First-principles data

According to r2SCAN meta-GGA, AlCoLa$_4$ (space group P2$_1$/m, #11) has a DOS at E$_F$ of 0.97 per eV per atom.

At the r2SCAN meta-GGA level, In3Zr3TiS8 (space group R-3m) shows a closest Ti–S contact distance of 2.51 Å, a closest Zr–S contact distance of 2.58 Å and a closest In–S contact distance of 3.14 Å.

According to r2SCAN meta-GGA, Bi on Si's site next to Ga on Si's site in diamond cubic Si (space group Fd-3m) has an E$_b$ for (Bi$_\text{Si}$–Ga$_\text{Si}$) (q = 0) from Bi$_\text{Si}$ (q = +1) + Ga$_\text{Si}$ (q = -1) (> 0 is attractive) of 0.65 eV.

According to r2SCAN+U+rVV10, F$_2$O$_7$Te$_2$V$_2$ (space group P$\bar{1}$, #2) has a one-dimensional r.m.s. amplitude of vibration of vanadium atoms at 0 K of 0.040 Å, a one-dimensional r.m.s. amplitude of vibration of tellurium atoms at 0 K of 0.035 Å, a one-dimensional r.m.s. amplitude of vibration of oxygen atoms at 0 K of 0.063 Å and a one-dimensional r.m.s. amplitude of vibration of fluorine atoms at 0 K of 0.061 Å.

At the WC level, AuBC$_4$N$_4$ (space group P$\bar{4}$3m, #215) shows a mean atomic volume of 18.1 Å³ per atom.

At the r2SCAN+rVV10 with HSE06 band edges level, a bismuth-site vacancy (VBi) in AsBi$_2$Ca$_6$P (space group P2$_1$/c, #14) (in the growth that favours it most) shows a defect formation energy at mid-gap of 1.96 eV.

At the r2SCAN meta-GGA level, Ba$_2$O$_9$Ti$_5$ (space group P4/mmm, #123) shows an E$_{form}$ of -3.14 eV per atom.

According to r2SCAN+rVV10, PtSnSe4 (space group C2/m) has a distance to the convex hull of 7 meV atom⁻¹, a cohesive energy per atom of 3.86 eV per atom, a density of 7.33 g cm⁻³ and a formation enthalpy with spin-orbit coupling of -0.459 eV per atom.

According to PBEsol+DMFT at 600 K, Sr7Tc8O24 (space group P-4m2) (double counting: following, bands: pbesol, kelvin: 600) has a share of the density of states projected onto magnetic ions at the poorer gap edge in dynamical mean-field theory (0 if there is no gap or a wide band sets it) of 0.00 %.

According to r2SCAN meta-GGA, triclinic AcCuOsO6 (space group P1, No. 1) has a VB1–VB2 splitting in the spin channel of the VBM of 0.01 eV.

At the r2SCAN meta-GGA level, Al$_3$CuNiPt$_3$ (space group R3, #146) shows a length of lattice vector a of 6.760 Å and a c of 8.388 Å.

According to evGW0 from r2SCAN, O$_3$Rb$_2$Sn$_2$ (space group I2$_1$3, #199) has an E$_g$^dir (evGW₀) of 3.00 eV.

At the r2SCAN+rVV10 level, AsGePSr$_2$ (space group P2$_1$/m, #11) shows an optical absorption per unit volume of a small spherical particle in water between 400 and 700 nm of 17 μm²/μm³ and an optical absorption per unit volume of a small spherical particle in water between 700 and 1350 nm of 4.1 μm²/μm³.

According to r2SCAN+rVV10, Cl$_8$H$_2$PuTl (space group P$\bar{1}$, #2) has an effective hole mass 11° away from the [01$\bar{1}$] direction of 0.65 m0 and an effective hole mass along a direction tilted 12° from the normal to the b–c plane of 2.0 m0.

At the HSE06 hybrid DFT level, Pd$_2$PtZn$_6$ (space group C2/m, #12) shows a D(E) averaged from about 0.2 eV below to about 0.2 eV above E$_F$ of 0.203 states/eV per atom.

According to r2SCAN meta-GGA, SnTi$_3$ (space group Pmmn, #59) has a mean atomic volume of 18.1 Å³ per atom.

According to r2SCAN meta-GGA, AgPd2Rh3Se8 (space group R3m) has an occupation n_4p per Se atom of 4.3 and an occupied Se 4p band center relative to the Fermi level of -3.69 eV.

According to r2SCAN meta-GGA, 193Ir Mössbauer spectroscopy of CoIr$_2$La$_8$Ru (space group P2/m, #10) has an Ir IS vs. Ir metal of 3.67 mm/s.

According to r2SCAN meta-GGA, Co$_2$FeGa (space group P4/mmm, #123) has a spectral position of the reflectivity minimum of 740 nm and a reflectivity at the dip wavelength of 51 %.

According to r2SCAN+rVV10, F-43m InP(100) on P-4m2 InGaAs2(001) [zincblende (100)], fit 4 (remark: not checked against measurements) has a valence band offset E$_v$(InP) − E$_v$(InGaAs$_2$) of -0.44 eV and a conduction band offset E$_c$(InP) − E$_c$(InGaAs$_2$) of 0.38 eV.

As measured, LaN3W (R3c) has a band gap of 1.2 eV (powder). At the HSE06 hybrid DFT level, LaN$_3$W (space group P4/mbm, #127) shows a calculated energy band gap of 0.00 eV.

According to r2SCAN+rVV10 with HSE06 band edges, Bi$_2$GeO$_5$(110) [Cmc2$_1$] deposited on CuGaSe$_2$(110) [I$\bar{4}$2d] has a valence band offset E$_v$(Bi$_2$GeO$_5$) − E$_v$(CuGaSe$_2$) of -2.51 eV and a conduction band offset E$_c$(Bi$_2$GeO$_5$) − E$_c$(CuGaSe$_2$) of -0.343 eV.

According to r2SCAN+rVV10, As$_5$Ga$_4$In$_2$P (space group Pmm2, #25) (remark: doubtful: it includes the strain energy of another functional's geometry) has an E$_{form}$ of -0.40 eV per atom.

At the HSE06+SOC level, P$_2$PdSi$_3$ (space group P1, #1) shows an intrinsic Seebeck coefficient at 300 K with DOS scattering of -469 μV/K, an intrinsic Seebeck coefficient at 600 K with DOS scattering of -291 μV/K and an intrinsic Seebeck coefficient at 900 K with DOS scattering of -215 μV/K.

According to r2SCAN meta-GGA, B$_3$CsH$_8$ (space group Cmcm, #63) has an E$_{form}$ of -0.28 eV per atom.

At the r2SCAN meta-GGA level, Au$_3$Ga$_4$La (space group P4/mmm, #123) shows a width of the hyperbolic region of 0.00 eV and a mean ε2 over 800–2500 nm (interband only, no Drude term) of 34.

According to r2SCAN meta-GGA, Zr2RuAl3 (space group P63/mmc) has a 11 component of the elastic stiffness tensor in Voigt notation of 249 GPa, a 12 component of the elastic stiffness tensor in Voigt notation of 86.7 GPa, a 13 component of the elastic stiffness tensor in Voigt notation of 89.6 GPa, a 33 component of the elastic stiffness tensor in Voigt notation of 279 GPa and a 44 component of the elastic stiffness tensor in Voigt notation of 109 GPa.

According to HSE06 hybrid DFT, the (100) surface of PbO2 (space group Pnma) (4.1 Å film) (remark: doubtful: this k-mesh is coarse for a metal) has a surface ionization energy of 7.98 eV.

According to r2SCAN+rVV10 with HSE06 band edges, a bismuth-site vacancy (VBi) in Bi$_2$GeS$_4$ (space group R$\bar{3}$m, #166) (remark: further charges may be stable; By its imaginary polar vibration the perfect crystal would distort at 0 K, and these numbers are for the undistorted form) has a zero-phonon line energy E$_{ZPL}$ for capture of an electron by the defect with charge +3 of 0.82 eV and a classical barrier for electron capture by multiphonon emission at a center of charge +3 of 0.05 eV.

At the r2SCAN meta-GGA level, LaCu2GeP (space group P4/nmm) shows a 5d-projected local density of states at the Fermi level per eV per lanthanum atom of 0.12, a 4f-projected local density of states at the Fermi level per eV per lanthanum atom of 0.029, a 3d-projected local density of states at the Fermi level per eV per copper atom of 0.040, a 4s-projected local density of states at the Fermi level per eV per germanium atom of 0.038, a 4p-projected local density of states at the Fermi level per eV per germanium atom of 0.14 and a 3p-projected local density of states at the Fermi level per eV per phosphorus atom of 0.058.

At the vdW-DF-C09 level, RbKS5 (space group Cm) shows a mean atomic volume of 27.5 Å³ per atom.

According to rev-vdW-DF2, NbS$_4$Ta (space group P$\bar{6}$m2, #187) has a calculated energy band gap of 0.00 eV.